We ran r²SCAN on ScPt₄In₃ (I4/mmm) and found that its plasma frequency is 5.20 eV, its rms Fermi velocity is 8.02 ×10⁵ m/s, its resistivity times mean free path is 15.1 ×10⁻¹⁶ Ω m², its lowest plasma frequency is 3.03 eV, its highest plasma frequency is 6.00 eV and its resistivity times mean free path along best axis is 11.5 ×10⁻¹⁶ Ω m².
We ran r²SCAN shifted to the HSE06 gap on RbCeF5 (C2/c) and found that its onset of direct absorption at 1 per μm is 4.74 eV, its computed onset above band gap is 0.01 eV, its onset of direct absorption at 10 per μm is 4.86 eV, its direct absorption at 589 nm is 0.00 per μm and its efficiency of an ideal solar cell 0.5 μm thick by direct absorption is 0.0 %.
When Sn₂GePb (I4̄2d) (+1.5% uniaxial strain parallel to [001]) is calculated with TM, the computed band gap is 0.0 eV.
We ran HSE06 on a random alloy of CuₓAg₁₋ₓAlTe₂ (x = 0.875) (I4̄2d) and found that its gaps to the conduction edge at other points (near k = (0.06, 0, 1)) is 2.34 eV and its gaps to the conduction edge at other points (zone-boundary point k = (0.5, 0.5, 0)) is 2.38 eV.
We ran r²SCAN on Mg₈Pt₂Ag (Imm2) and found that its computed band gap with spin-orbit coupling is 0.00 eV.
When Al0.3125Ga0.6875As0.0625Sb0.9375/InAs0.25P0.75 on InP(001) is calculated with HSE06+SOC, the electron barrier from the first layer into the second is -0.726 eV, the hole barrier from the first layer into the second is 0.940 eV, the computed first layer's gap is 0.880 eV and the computed second layer's gap is 1.094 eV.
When thiospinel CoRh₂S₄ is calculated with r²SCAN, the mean on site force constant (Co) is 135 N/m, the mean on site force constant (Rh) is 264 N/m and the mean on site force constant (S) is 178 N/m.
When In₅AlP₄As₂ (P3m1) (+2% isotropic strain within the (112̄0) plane) is calculated with SevenNet-0+D3(BJ) (machine-learned potential), the volume is 26 Å³/atom.
When Cu2Sb-type MnGeAl (P4/nmm) is calculated with r²SCAN, the volume is 14 Å³/atom. When it is measured, the volume is 15.15 Å³/atom (diffraction).
We ran r²SCAN+rVV10 on CrMn2I6 (C2/m) (+1% biaxial strain in the (001) plane) and found that its longest distance from Mn to its first shell of neighbours is 2.944 Å and its strain normal to the (001) plane is -0.611 %.
We ran r²SCAN+SOC on holes in CdSnF₆ (R3̄) and found that its Seebeck coefficient at 900 K (doping 1e+18 per cm³) is 897 μV/K, its Seebeck coefficient at 900 K (doping 1e+19 per cm³) is 699 μV/K, its Seebeck coefficient at 900 K (doping 1e+20 per cm³) is 500 μV/K and its Seebeck coefficient at 900 K (doping 1e+21 per cm³) is 301 μV/K.
We ran r²SCAN on Zr2CN (R-3m) and found that its superconducting gap is 0.36 meV, its gap spread is 31 %, its London penetration depth is 37 nm, its coherence length is 350 nm, its Sommerfeld coefficient with phonon enhancement is 3.5 mJ/(K² mol of formula units) and its states of both spins at Fermi level is 0.25 per eV per atom.
When BaMg₅Zn₂ (Immm) is calculated with r²SCAN, the wavelength (dip in reflectance) is 400 nm and the reflectance (dip in reflectance) is 66 %.
When Zn₂GaAsO₆ (C2/c) is calculated with r²SCAN (remark: without LO-TO splitting), the highest zone-center phonon frequency is 749 cm-1.
When LaAg3Si2 (C2/m) is calculated with r²SCAN, the resistivity times mean free path along worst axis is 41.7 ×10⁻¹⁶ Ω m².
We ran DD-RSH-CAM with spin-orbit coupling on Ba₂YInTe₅ (Cmc2₁) (structure relaxed with r2SCAN+rVV10) and found that its computed least direct gap is 1.41 eV. As measured, it has a band gap of 1.36 eV (powder, diffuse reflectance).
We ran r²SCAN on In₃Sn (Immm) and found that its mean Bader charge (In) is 0.05 e and its mean Bader charge (Sn) is -0.15 e.
When Ag3HfBr8 (C222) is calculated with r²SCAN+rVV10, the net magnetic moment is 0.0 μB/atom.
When a film of YSi(111) on cubic ZnS(110) is calculated with r²SCAN+rVV10 with HSE06 band edges (remark: this method failed a lab check: a barrier's change between two metals on one substrate), the electron barrier is 1.20 eV and the hole barrier is 2.20 eV.
We ran r²SCAN+rVV10 on Rb₄ScPu₃Se₈ (R3̄m) and found that its field gradient Vzz (Sc) is 0.25 ×10²¹ V/m², its field gradient's asymmetry (Sc) is 0.00, its quadrupole coupling size (Sc) is 1.32 MHz and its highest NQR line (Sc) is 0.283 MHz.
We ran r²SCAN on the (100) surface of VIr2Al8 (Immm) (ending in VIr2Al8 over VIr2Al8) and found that its outer atoms move out from slab middle (Al) is 0.02 Å, its outer atoms move out from slab middle (V) is -0.21 Å and its outer atoms move out from slab middle (Ir) is -0.10 Å.
When ordered Sn₀.₂Si₀.₈C (P3m1) is calculated with PET-MAD-S 1.6 (machine-learned potential), the elastic constant C44 is 122.9 GPa, the Poisson's ratio (Hill average) is 0.196, the Vickers hardness (empirical estimate) is 22.50 GPa, the longitudinal speed of sound in a polycrystal is 9.674 km/s, the transverse speed of sound in a polycrystal is 5.950 km/s and the elastic Debye temperature is 866.4 K.
When GaGeAsSe (P3m1) is calculated with r²SCAN and r²SCAN+rVV10 (remark: signs depend on the cell's orientation), the ions' part of the Pockels coefficient (r33) is -0.45 pm/V, the ions' part of the Pockels coefficient (r51) is -0.28 pm/V, the ions' part of the Pockels coefficient (r13) is -0.07 pm/V and the ions' part of the Pockels coefficient (r22) is 0.18 pm/V.
When LiAgNpBr6 (P-31c) is calculated with r²SCAN+rVV10, the nearest neighbours (Li–Br) is 2.72 Å, the nearest neighbours (Np–Br) is 2.77 Å and the nearest neighbours (Ag–Br) is 2.85 Å.